{"formula": "C49 HfSi2", "sg": "Cmcm", "xc": "DFT-r2SCAN", "cell volume per atom [Å^3/atom]": 16.2, "experimental value": "volume = 16.23 Å³/atom (diffraction)"}
{"formula": "Tl₄WF₆", "sg": "P4/mnc", "xc": "r2SCAN+U", "cell volume per atom [Å^3/atom]": 22.5}